Crystal & Symmetry & Case & measured & Functional & Remark & Work function [eV] \\
\hline
intermetallic UCr$_2$Al$_{20}$ (100) surface & Fd-3m & terminated by half a layer of Al over 2 Al & - & r2SCAN meta-GGA & - & 4.14 \\
intermetallic Mg$_2$Ni$_7$ (130) surface & C2/m & - & - & r2SCAN meta-GGA & - & 4.30 \\
barium platinum antimonide BaPt$_2$Sb$_2$ & C2/m & (110) surface plane, terminated by Sb over BaPtSb & - & r2SCAN meta-GGA & - & 3.78 \\
Hf3Ta2N6 & P-3m1 & (0001) surface & - & r2SCAN meta-GGA & - & 4.98 \\
lanthanum palladium germanide La$_3$Pd$_4$Ge$_4$ & Immm & (114) surface plane & - & r2SCAN meta-GGA & - & 3.60 \\
GeMn$_2$Si (10-1) surface & P2$_1$ & - & - & r2SCAN meta-GGA & - & 4.82 \\
intermetallic CuAgAu$_2$ (101) surface & P4/mmm & - & - & r2SCAN meta-GGA & - & 4.70 \\
CHf$_2$Sb (11-20) surface & P6$_3$/mmc & slab thickness = 8.4 Å & - & r2SCAN meta-GGA & - & 4.07 \\
intermetallic SrPdPtBi$_2$ (001) surface & P2$_1$/m & terminated by half a layer of Sr over Bi & - & r2SCAN+rVV10 & - & 2.30 \\
GeMg$_8$Sb (012) surface & Pmmm & - & - & r2SCAN+rVV10 & - & 3.31 \\
tungsten diarsenide (20-1) surface & C2/m & terminated by As over As and W & - & r2SCAN meta-GGA & - & 5.09 \\
praseodymium nickel boride PrNi$_4$B & P6/mmm & (10-10) surface plane, terminated by NiB over 4 Ni & - & r2SCAN meta-GGA & - & 5.16 \\
hafnium telluride Hf$_5$Te$_4$ & I4/m & (110) surface plane & - & r2SCAN meta-GGA & - & 3.47 \\
CuPPtSe$_2$ (001) surface & Cmc2$_1$ & terminated by 2 Se over Pt & - & r2SCAN meta-GGA & - & 5.69 \\
intermetallic La$_2$InBi$_5$ (221) surface & Cmmm & terminated by LaBi over InBi$_3$ & - & r2SCAN+rVV10 & - & 3.99 \\
hafnium telluride HfTe & P-6m2 & (11-20) surface plane, slab thickness = 5.5 Å & - & r2SCAN meta-GGA & - & 3.71 \\
CuMg7O8 & P4/mmm & (001) surface, ending in CuMgO2 over Mg2O2 & - & r2SCAN meta-GGA & - & 4.57 \\
aluminum silicide Al$_5$Si & Cmmm & (110) surface plane & - & r2SCAN meta-GGA & - & 4.38 \\
intermetallic Y$_4$PtGa$_3$ (011) surface & Imm2 & terminated by Y over Pt & - & r2SCAN meta-GGA & - & 2.79 \\
intermetallic Co$_5$Pt$_2$ (001) surface & C2/m & slab thickness = 11.4 Å & - & HSEsol & - & 4.54 \\
Sc3Au2Ga4 & C2/m & (010) surface, ending in Sc3Au2Ga4 over Sc3Au2Ga4 & - & r2SCAN meta-GGA & - & 4.34 \\
B2 YIr & Pm-3m & (111) surface, ending in Ir over Y & - & r2SCAN meta-GGA & - & 3.90 \\
Ag$_2$GeHgSe$_2$Te$_2$ (010) surface & Fmm2 & terminated by HgGeSe$_2$ over Te & - & r2SCAN+rVV10 & - & 5.37 \\
thorium ruthenium silicide ThRu$_2$Si$_2$ & I4/mmm & (105) surface plane & - & r2SCAN meta-GGA & - & 3.63 \\
intermetallic Ti$_3$Zn$_2$Ga (110) surface & P4/mmm & slab thickness = 7.9 Å & - & r2SCAN meta-GGA & - & 4.04 \\
C15 Laves phase BaPd$_2$ (100) surface & Fd-3m & - & - & r2SCAN meta-GGA & - & 2.73 \\
titanium ditelluride & P6$_3$mc & two-dimensional crystal, 2 ML & TiTe2 (1T-CdI2 type, P-3m1): work function 5.5 eV ((001) face, very-low-energy electron diffraction) & vdW-DF-cx & - & 5.04 \\
CCr$_2$Si$_2$Tb (113) surface & P4/mmm & - & - & r2SCAN meta-GGA & - & 4.27 \\
Fe2CoGa & F-43m & (110) surface & - & r2SCAN meta-GGA & - & 4.66 \\
cerium beryllium chromium sulfide Ce$_3$BeCrS$_7$ & P6$_3$ & (10-10) surface plane, terminated by S over 2 Cr & - & r2SCAN meta-GGA & - & 5.15 \\
intermetallic Ti$_5$Os (010) surface & C2/m & - & - & r2SCAN meta-GGA & - & 4.38 \\
Ni$_6$SbTe$_2$ (100) surface & I4mm & slab thickness = 5.6 Å & - & DFT (PBEsol) & doubtful: the cells may differ in a second way, such as a distortion that only some of them made, so their differences needn't come from the stated change & 4.59 \\